First-principles data

Calculations on rhombohedral Ni₂CaTeO₆ (R3, No. 146) with r²SCAN+U yield a mean Bader charge on calcium atoms of 1.61 e, a mean Bader charge on nickel atoms of 1.32 e, a mean Bader charge on tellurium atoms of 3.38 e and a mean Bader charge on oxygen atoms of -1.27 e. Calculations on tetragonal RuYSi (P4/nmm, No. 129) with PET-OMat-S (machine-learned potential) (remark: without LO-TO splitting) yield a top zone-centre optical mode of 343 cm-1. Calculations on RaCe2S3 (P-3m1) with r²SCAN+rVV10 yield a computed bandgap energy of 0.00 eV. Calculations on A15 Mo3Sn (Pm-3n) with r²SCAN-L yield a volume of 16.7 Å^3/atom. With HSE, we obtain for KIrS2 (R-3m) a computed direct gap Eg^dir of 2.50 eV, a bandgap calculated with spin–orbit coupling (SOC) of 2.35 eV and a computed direct band gap with SOC of 2.50 eV. Calculations on MgRuZn4 (Immm) with r²SCAN yield a CIELAB lightness L* of 75, a CIELAB a* of 0.00, a b* coordinate in CIELAB colour space of -3 and a metric chroma C*ab of 3. With r²SCAN+rVV10, we obtain for a-ZrO₂-La₂O₃-HfO₂ (molar ratio 82.6:8.7:8.7) (remark: a learned potential made the glass) a density (d) of 5.930 g/cm^3, a modulus of elasticity in tension of 125.526 GPa, an average coordination number of the cations of 6.567, an avg. bond length of 2.195 Å and a formation energy per atom of -3.694 eV atom⁻¹. Calculations on Tl3AsPo3 (R3m) with r²SCAN+rVV10 yield a Vzz(Tl) of 8.91 ×10²¹ V/m², a Tl-site field-gradient asymmetry parameter of 0.42, a Vzz(As) of -9.77 ×10²¹ V/m², an As-site field-gradient asymmetry parameter of 0.00, a magnitude of the As quadrupole coupling constant of 73.5 MHz and a highest As NQR frequency of 36.8 MHz. Calculations on Sr2CuCl6 (P21/c) (at 300 K) with r²SCAN+rVV10 yield a lattice thermal conductivity along the a axis within a single 100 nm grain of 0.82 W/m·K, a κL along b in a single 100 nm grain of 0.79 W/m·K and a c-axis lattice thermal conductivity of a single 100 nm grain of 0.84 W/m·K. Calculations on rhombohedral IrTe₆Br₃ (R3̄c, No. 167) with r²SCAN+rVV10 yield a shear modulus of elasticity of 9.9 GPa, a modulus of elasticity in tension of 26.1 GPa, a lateral contraction ratio ν of 0.32, a theoretical density of 6.42 g/cm^3, a bulk modulus (K) of 23.3 GPa and an A^U of 4.1. With HSE, we obtain for tetragonal PtPd₃S₄ (P4₂/m, No. 84) a computed direct gap Eg^dir of 0.87 eV, a bandgap calculated with spin–orbit coupling (SOC) of 0.76 eV and a computed direct band gap with SOC of 0.76 eV. With HSE06+D3(BJ), we obtain for C10H10F6IN2P (C2/m) (-0.5% biaxial strain in the (100) plane) (remark: doubtful) a hole eff. mass (directional harmonic avg.) of 1.610 m₀. Calculations on monoclinic Co₂Fe (C2/m, No. 12) with r²SCAN + SOC yield a magnetocrystalline anisotropy K of 0.17 MJ/m³, a magnetic anisotropy energy (MAE) of 0.012 meV per magnetic atom, a magnetic hardness parameter κ of 0.20, a theoretical maximum energy product of 307 kJ/m³ and a spin-only magnetisation of 2.29 T. With r²SCAN, we obtain for a (010)-oriented surface of monoclinic TiSc₅N₆ (C2/m, No. 12) (Sc₂N₂ termination above ScTiN₂) a mean in-plane tensile surface stress of 0.7 N/m. Calculations on rhombohedral MoWO₆ (R3m, No. 160) (P = 8 GPa) with revPBE0 yield a volume of 13.5 Å^3/atom. Calculations on trigonal Bi₂SrO₆ (P3̄1m, No. 162) with r²SCAN yield a mn* parallel to the (001) plane of 0.40 m₀ and an electron effective mass me* along the c direction of 0.55 m₀. With r²SCAN+rVV10, we obtain for monoclinic C₁₀H₉BrO₃ (P2₁, No. 4) an energy above hull (E_hull) of 280 meV atom⁻¹, a cohesive energy per atom of 4.92 eV atom⁻¹ and a theoretical density of 1.78 g/cm^3. Calculations on monoclinic Bi₅In₄Mg₃ (C2/m, No. 12) with r²SCAN+rVV10 yield an imaginary part of the dielectric constant due to interband transitions at 3 eV of 15 and an imaginary part of the dielectric constant due to interband transitions at 5 eV of 4.2. With r²SCAN+rVV10 with HSE06 band edges, we obtain for P63/mmc Ru(10-10) on F-43m HfPdSn(110) (remark: this method failed a lab check: a barrier's change between two metals on one substrate) a φBn of 0.332 eV and a φBp of 0.249 eV. With DFT-LDA, we obtain for cubic Mo₃P (Pm3̄n, No. 223) a volume of 13.9 Å^3/atom. As measured, Mo3P (I-42m) has a volume of 14.46 Å³/atom (173 K, diffraction). With PBEsol+D3(BJ), we obtain for 3R-InCuO₂ a minimum optical phonon frequency ω_min at the Γ point (imaginary modes negative) of 124.1 cm-1. Calculations on rhombohedral Al₆AuLa₂Si₄ (R3̄m, No. 166) with r²SCAN yield a La-site field-gradient asymmetry parameter of 0.00. With PBEsol+DMFT at 600 K with a fixed double counting, we obtain for hexagonal Al₅Mn₂ (P6₃/mmc, No. 194) (double counting: fixed, bands: pbesol, kelvin: 600) a magnetic-ion contribution to the states at the poorer edge of the DMFT gap (0 if there is no gap or a wide band sets it) of 0.00 %. Calculations on CsCl-type USb with r²SCAN+rVV10 (remark: metallic, and in good metals electrons carry most of the heat) yield a ratio of bulk to shear moduli (K/G) of 2.51, a longitudinal wave speed cL of 3.41 km/s, a transverse speed of sound of 1.74 km/s, an average sound speed v_avg of 1.95 km/s, a ΘD of 195 K and a minimum lattice thermal conductivity κ_min of 0.44 W/m·K.